Calculated properties

[r2SCAN meta-GGA] NbNi2Rh (Pmmn, no. 59): shear modulus = 94.9 GPa, Young's modulus = 252 GPa, Poisson ratio = 0.33, density = 10.1 g/cm³, hydrostatic bulk modulus = 242 GPa, universal anisotropy index = 0.11
[HSE06 hybrid DFT] a-Ta2O5, niobium substitutional on tantalum (remark: this method failed its lab check; a learned potential made the glass): standard deviation over sites of the transition level above valence band (+1/0) = 0.16 eV, standard deviation over sites of the transition level above valence band (0/-1) = 0.15 eV
[r2SCAN meta-GGA] PtAl3 (Cmcm, no. 63): states at Fermi level with spin-orbit coupling = 0.27 per eV per atom, cohesive energy with spin-orbit coupling = 4.65 eV/atom
[r2SCAN meta-GGA] TiAgZn4 (P4/mmm, no. 123): absorption of a small sphere in water (400 to 700 nm) = 11 μm²/μm³, absorption of a small sphere in water (700 to 1350 nm) = 5.1 μm²/μm³
[r2SCAN meta-GGA] KTaSi3O9 (P-6c2, no. 188): electrons per atom (filled shells, O 2p) = 5.1, band centre from the valence band top (filled shells, O 2p) = -2.68 eV
[HSE06 hybrid DFT] rutile titanium dioxide, palladium substitutional on titanium (remark: further charges may be stable): emission width at 300 K (hole capture at charge -1) = 0.68 eV
[r²SCAN+rVV10] C20H12MnN2O4 (C2/c, no. 15): formation energy = -0.24 eV per atom
[r2SCAN meta-GGA] β-sodium thiophosphate: theoretical least direct gap = 2.69 eV [experiment: Na3PS4 (P-421c): band gap = 4.05 eV (powder, UV-vis diffuse reflectance)]
[HISS] Ga2AlPSb2 (P3m1, no. 156), +1% (10-10) biaxial strain: volume = 26.0 Å³ per atom
[r2SCAN meta-GGA] gallogermanate iodide sodalite (Na4Ga3Ge3O12I) (remark: signs depend on the cell's orientation): piezoelectric stress coefficient (e14) = 0.23 C/m²
[r2SCAN meta-GGA] Er2Pd2Pb (P4/mbm, no. 127): states at the Fermi level per eV per atom of its element (Er 5d) = 0.70, states at the Fermi level per eV per atom of its element (Pd 4d) = 0.14, states at the Fermi level per eV per atom of its element (Pb 6s) = 0.030, states at the Fermi level per eV per atom of its element (Pb 6p) = 0.43
[PET-MAD-S 1.6 (machine-learned potential)] TaMoSi (Pnma, no. 62), (100) slab, t_film = 3.4 Å: surface energy = 2.83 J/m²
[r2SCAN meta-GGA] PaZnGa (P63/mmc, no. 194), (11-20) slab: surface energy = 1.45 J/m²
[r²SCAN+rVV10] Sr3Ni (Cmcm): resistivity times mean free path along worst axis = 66.6 ×10⁻¹⁶ Ω m²
[DD-RSH-CAM] Mg4CdO5 (I4/m, no. 87): theoretical band gap = 5.45 eV
[r²SCAN with the coupling to phonons] SrPd (Pm-3m, no. 221), spin-orbit: if heavy: Sommerfeld coefficient γ in r2SCAN, with any correction for spin-orbit coupling = 1.57 mJ/(mol K²)
[r²SCAN with HSE06 band edges] Zn3P2S8 (P-4n2, no. 118), nitrogen substitutional on sulfur, 8i Wyckoff site with reduced coordinates (0.02, 0.75, 0.86) (remark: further charges may be stable): zero phonon line (electron capture at charge 0) = 2.55 eV, relaxation energy (electron capture at charge 0) = 0.80 eV, mean phonon energy (electron capture at charge 0) = 36 meV, lower bound on the Huang Rhys factor (electron capture at charge 0) = 22.0, classical barrier to nonradiative capture (electron capture at charge 0) = 0.96 eV, emission peak if radiative (electron capture at charge 0) = 1.75 eV
[r²SCAN+rVV10 shifted to the HSE06 gap] Rb2Ho2PaSe6 (C2/m, no. 12): refractive index at 589 nm (perpendicular to the ab plane) = 2.14, refractive index at 589 nm (along b) = 2.46, refractive index at 589 nm (along a) = 2.46
[r2SCAN meta-GGA] Ti4GeN3 (P63/mmc): rms displacement along one axis at 0 K (Ti) = 0.038 Å, rms displacement along one axis at 0 K (Ge) = 0.042 Å, rms displacement along one axis at 0 K (N) = 0.049 Å
[r2SCAN meta-GGA] TiPdSn (P63/mmc, no. 194): electrons per atom (filled shells, Ti 3d) = 2.9, band centre from the Fermi level (filled shells, Ti 3d) = -1.76 eV, electrons per atom (filled shells, Pd 4d) = 9.3, band centre from the Fermi level (filled shells, Pd 4d) = -3.88 eV, electrons per atom (filled shells, Sn 5s) = 1.4, band centre from the Fermi level (filled shells, Sn 5s) = -8.40 eV
[r2SCAN meta-GGA] SrAuO2 (Pmma, no. 51): width of hyperbolic range = 2.50 eV, mean interband ε2 from 800 to 2500 nm = 0.08
[r2SCAN meta-GGA] Ti2N (R-3m): electrons per atom (filled shells, Ti 3d) = 2.7, band centre from the Fermi level (filled shells, Ti 3d) = -2.19 eV, electrons per atom (filled shells, N 2p) = 4.1, band centre from the Fermi level (filled shells, N 2p) = -5.58 eV
[GGA-PBEsol] Fe6InSi (R-3m, no. 166), in the ferromagnetic phase: density of states within about 0.2 eV of the Fermi level = 0.805 states/eV per atom, spin polarisation near the Fermi level = -31.16 %, largest spin moment on one atom = 2.423 μB
[r²SCAN+rVV10 shifted to the HSE06 gap] C10H10F2O6 (P-1, no. 2): refractive index at 589 nm (at 32° from b) = 1.55, refractive index at 589 nm (at 23° from c) = 1.62, refractive index at 589 nm (at 44° from a) = 1.64